Computed values

When hexagonal NiLa5Ge3 [No. 193] is calculated with DFT-r2SCAN, the mean interband ε2 from 800 to 2500 nm is 28.
We ran r2SCAN+U on tetragonal VTaO4 [No. 109] and found that its vibrational free energy (50 K) is 70 meV/atom, its vibrational free energy (100 K) is 68 meV/atom, its vibrational free energy (200 K) is 61 meV/atom, its vibrational free energy (298 K) is 46 meV/atom, its vibrational free energy (600 K) is -35 meV/atom and its vibrational free energy (1000 K) is -198 meV/atom.
We ran vdW-DF-cx on tetragonal CuTl2Cl2Br2 [No. 139] and found that its theoretical band gap is 0.00 eV.
We ran DFT-HSE06 on a (1 0 3)-oriented tetragonal Al2InAg3Se6 surface [No. 82] (terminated by 3 Ag over Se, from the bulk band edges) and found that its surface ionization energy is 6.08 eV.
When CaSnI [R-3m] is calculated with r2SCAN+rVV10, the electron density of states mass is 2.9 m_e, the effective density of conduction states at 300 K is 1.2e+20 per cm³, the distance to the next conduction band is 0.62 eV, the hole mass is 0.50 m_e, the hole density of states mass is 0.50 m_e and the effective density of valence states at 300 K is 8.8e+18 per cm³.
When Li2(NH3BH3)(BH4)2 [Pnma] is calculated with DFT-r2SCAN, the volume is 7.9 Å³ per atom.
We ran DFT-PBEsol on orthorhombic PtPdV [No. 70] and found that its density of states within about 0.4 eV of the Fermi level is 0.765 states/eV per atom and its energy relative to the Pmmm order is -8.527 meV/atom.
When Ru4O3F9 [P1] is calculated with DFT-r2SCAN, the formation energy is -1.72 eV per atom.
When Na2ZnSiO4 [Pc] is calculated with strained cells' stresses (r2SCAN), the longitudinal modulus, as AMSET was given it is 132 GPa.
When tetragonal Nb2ScYGe2 [No. 99] is calculated with DFT-r2SCAN, the colour CIELAB (L*) is 76, the colour CIELAB (a*) is 0.00, the colour CIELAB (b*) is -2 and the colour CIELAB (C*) is 2.
We ran DFT-r2SCAN on PbCuAsO4 [P-1] and found that its strongest infrared line is 780 cm-1, its strongest infrared line's intensity is 745 km/mol, its total infrared intensity is 3914 km/mol and its highest polar longitudinal frequency is 867 cm-1.
We ran r2SCAN with HSE06 band edges on the Si self-interstitial in monoclinic BaSiP2O8 [No. 12] (under the most favorable growth conditions for the defect) and found that its formation energy with Fermi level at valence band top (charge +4) is -5.35 eV, its formation energy with Fermi level at valence band top (charge +3) is -2.07 eV, its formation energy with Fermi level at valence band top (charge 0) is 6.73 eV, its formation energy with Fermi level at valence band top (charge -1) is 12.38 eV and its formation energy with Fermi level at valence band top (charge -2) is 18.08 eV.
When orthorhombic CdLuCsTe3 [No. 63] is calculated with HSE06@PBE, the theoretical band gap is 2.26 eV.
We ran DFT-HSE06 on monoclinic Pu2LiNaBr8 [No. 10] and found that its theoretical least direct gap is 3.44 eV.
When a (0 0 1)-oriented tetragonal Ta2S surface [No. 129] is calculated with r2SCAN+rVV10, the work function is 3.90 eV.
Experiment gives unstrained BaO (NaCl type, Fm-3m) a smallest direct gap of 3.98 eV (single crystal, 2 K, direct gap at X point). When rock-salt BaO (under biaxial strain of -0.5% in the (001) plane) is calculated with DD-r2SCANH, the theoretical smallest direct gap is 4.133 eV.
We ran r2SCAN+rVV10 on C11H11IN4O [P-1] and found that its energy above hull is 220 meV/atom, its cohesive energy is 4.89 eV/atom, its density is 1.95 g/cm³ and its formation energy with spin-orbit coupling is -0.102 eV/atom.
We ran DFT-r2SCAN on L10 NiCo and found that its magnetisation μ0M in r2SCAN is 1.42 T.
Measurements on V2FeO4 (Fd-3m) find a volume of 10.79 Å³/atom (diffraction). We ran r2SCAN+D3 on spinel V2FeO4 (remark: D3 may have made this false) and found that its volume is 10.4 Å³ per atom.
We ran r2SCAN shifted to the HSE06 gap on Ac3Tc2O10 [C2/m] and found that its refractive index at long wavelengths is 2.77, its electronic permittivity is 7.65, its refractive index at 589 nm is 2.59, its birefringence at long wavelengths is 0.721, its birefringence at 589 nm is 0.281 and its onset of direct absorption at 1 per μm is 1.06 eV.
When V2OF5 [C2] is calculated with r2SCAN+U, the energy above hull is 0.0 meV/atom and the density is 3.51 g/cm³.
We ran r2SCAN+U on SmMn(SeO3)2Cl [P-1] (at 300 K) and found that its lattice thermal conductivity is 1.5 W/(m K), its isotopically pure lattice thermal conductivity is 1.5 W/(m K), its lattice thermal conductivity in 100 nm grains is 1.2 W/(m K), its lattice thermal diffusivity is 0.71 mm²/s, its isochoric heat capacity is 2.07 MJ/(m³ K) and its heat capacity weighted anharmonic linewidth percent of frequency is 4.1.
When tetragonal SnPd4 [No. 87] is calculated with DFT-r2SCAN, the shear modulus is 39 GPa and the Young's modulus is 109 GPa.
We ran DFT-PBEsol on orthorhombic AlAgS2 [No. 33] (under uniaxial strain of +3% in the [001] direction) and found that its mean electron effective mass is 0.21 electron masses.
When cubic Sn2Rh [No. 225] is calculated with PET-MAD-S 1.6 (machine-learned potential), the lowest optical phonon at the zone centre (negative if imaginary) is 145.2 cm⁻¹.
When C7H8AgN3O4 [P-1] is calculated with r2SCAN+rVV10 shifted to the HSE06 gap, the refractive index at long wavelengths is 1.80, the electronic permittivity is 3.25, the refractive index at 589 nm is 1.85, the birefringence at long wavelengths is 0.280, the birefringence at 589 nm is 0.321 and the Abbe number is 22.
When rhombohedral SrAl2O7B2 [No. 155] is calculated with DFT-r2SCAN, the energy above hull is 23 meV/atom, the cohesive energy is 6.50 eV/atom and the density is 2.73 g/cm³.
We ran DFT-PBEsol on cubic HfK2TeO6 [No. 225] (under uniaxial strain of +2.4% in the [001] direction) (remark: without LO-TO splitting) and found that its highest zone-center phonon frequency is 812 cm⁻¹.
We ran DFT-r2SCAN on monoclinic Au3Ge4 [No. 12] and found that its unscreened plasma energy of free electrons is 5.52 eV, its least unscreened plasma energy over polarisations is 5.07 eV, its lowest plasmon is 13.97 eV, its plasmonic quality −ε1/ε2 at 633 nm is 0.60, its sunlight absorbed by an opaque piece is 29 % and its daylight through a 10 nm film is 17 %.
We ran DFT-HSE06 on tetragonal Ga2In2Sb3As [No. 99] and found that its formation energy is 0.02 eV per atom.
We ran r2SCAN+rVV10 on a tetragonal Ta2Se (001)/cubic AlSb (110) stack (remark: this method failed a lab check: work of separation) and found that its work of separation is 0.27 J/m².
We ran DFT-r2SCAN on orthorhombic SnSc3 [No. 59] and found that its states at the Fermi level per eV per atom of its element (Sc 3d) is 0.49, its states at the Fermi level per eV per atom of its element (Sn 5s) is 0.005 and its states at the Fermi level per eV per atom of its element (Sn 5p) is 0.094.